Calculated properties

According to r²SCAN with HSE06 band edges, La on Sr's site in Sr2CaWO6 (space group P21/c) (remark: further charges may be stable) has a (+/0) CTL above the VBM of 3.87 eV and a (+/0) CTL below the CBM of 0.76 eV.
According to HSE06 hybrid DFT, MgSnN2 (space group Cm) has a computed Eg of 1.68 eV. Experiment gives MgSnN2 (alloy, Fm-3m) a band gap of 2.3 eV.
According to r2SCAN meta-GGA, Ca2Ag3Al (space group Fmmm) has a CIELAB lightness L* of 88, an a* coordinate in CIELAB color space of -4, a CIE b* of -2 and a CIELAB chroma of 4.
At the r²SCAN+U level, double perovskite La2NiPtO6 shows a C46 of 5.7 GPa.